DFT results

YbTaO4 [P2/c] by r²SCAN -> density 9.73 g/cm³, energy above competing phases -57 meV/atom, cohesive energy 6.92 eV/atom
cubic SrCl2 by GW (G₀W₀@PBE) -> calculated smallest direct gap 8.119 eV [observed: band gap 7.5 eV (Cl K and L2)]
rhombohedral MoSeTe [R3m], 2D sheet, 1 layer by r²SCAN+D3(BJ) (remark: doubtful) -> surface electron affinity 4.34 eV
hexagonal ZrAuCd [P-62m] by r²SCAN -> magnetic moment 0.19 μB/atom
NiPS3 [C2/m], +3.6% shear strain between [010] and [001] by optB88-vdW -> largest spin moment on one atom 1.055 μB [observed: unstrained NiPS3 (monoclinic layered honeycomb, C2/m): ordered moment 1.05 μB (for Ni, quoted from earlier experiment)]
La3AgSnS7 [P63] by a learned potential, harmonic, on a structure that the potential relaxed and DFT didn't -> lowest optical phonon at Γ (negative if imaginary) by a learned potential 32 cm⁻¹, highest phonon at Γ without the LO shift by a learned potential 409 cm⁻¹, lowest phonon among the waves that double the cell (negative if imaginary) by a learned potential 29 cm⁻¹, most imaginary phonon (negative, or 0 if there is none) by a learned potential 0 cm⁻¹, top of the phonon spectrum by a learned potential 416 cm⁻¹, mean phonon frequency by a learned potential 188 cm⁻¹
Lu2Mo3O12 [C2/c] by r²SCAN -> density 6.29 g/cm³, energy above competing phases 8 meV/atom, cohesive energy 6.20 eV/atom
AgIn3Se5 [C222] by r²SCAN+rVV10 -> density-of-states mass of the electrons 0.12 mₑ, electron mass in the lightest direction 0.11 mₑ, electron mass in the heaviest direction 0.14 mₑ, electrons' distance to the next band at their edge 1.40 eV, density-of-states mass of the holes 1.25 mₑ, hole mass in the lightest direction 0.63 mₑ
cubic Ti2MnAl [F-43m], double counting: fixed, kelvin: 600 by PBEsol+DMFT at 600 K with a fixed double counting -> magnetic ions' share of the states at the poorer edge of the gap by DMFT, taken as 0 if there is no gap or a wide band sets it 0.0 %
Cs2NaAlAs2 [Ibam] by r²SCAN+rVV10 -> change of the mean refractive index with pressure 16.27 10⁻³ per GPa, largest stress-optic coefficient 20.69 per TPa, largest acousto-optic figure of merit for longitudinal sound 27 10⁻¹⁵ s³/kg, largest Brillouin figure n⁷p²/ρv 436.5 10⁻⁹ m² s/kg
orthorhombic KCoO2 [Pna2_1] by r²SCAN+U -> calculated band gap 1.68 eV
cubic ordered K0.75Li0.25Br [Pm-3m] by PBE+D3 (remark: doubtful: the cell and its end members may not have kept one structure) -> energy of mixing from LiBr and KBr in the Fm-3m structure 97.40 meV/atom